DFT results

Calculations on TiZrO$_{4}$ [Pmc2$_{1}$] with WC yield a theoretical smallest direct gap of 3.088 eV. As measured, TiZrO4 (alloy, Pbcn) has a band gap of 3.65 eV (diffuse reflectance at room temperature).
Calculations on CdCu$_{2}$SiSe$_{4}$ [Pmn2$_{1}$] with evGW0@PBEsol yield a theoretical smallest direct gap of 1.153 eV and a median energy of the optical transitions of 5.289 eV.
With DD-r²SCANH, we obtain for BiK$_{5}$O$_{5}$ [C2/m] a theoretical smallest direct gap of 3.310 eV.
With DFT-HSE06, we obtain for GeFBr [C2/m] a theoretical smallest direct gap of 3.745 eV.
Calculations on Hf2TiSiO8 [I-4m2] (at 3 GPa) with TM yield a theoretical smallest direct gap of 3.881 eV.
With DFT-HSE06, we obtain for CsNS$_{3}$ [R3m] (remark: doubtful: the cell may not be fully relaxed) a theoretical smallest direct gap of 0.857 eV and an elastic constant C44 of -1.33 GPa.
With DFT-HSE06, we obtain for Ag$_{2}$SrSe$_{2}$ [P$\bar{3}$m1] a theoretical smallest direct gap of 1.461 eV.
Calculations on CdMgS$_{2}$ [P$\bar{4}$m2] with r²SCANh yield a theoretical smallest direct gap of 3.229 eV.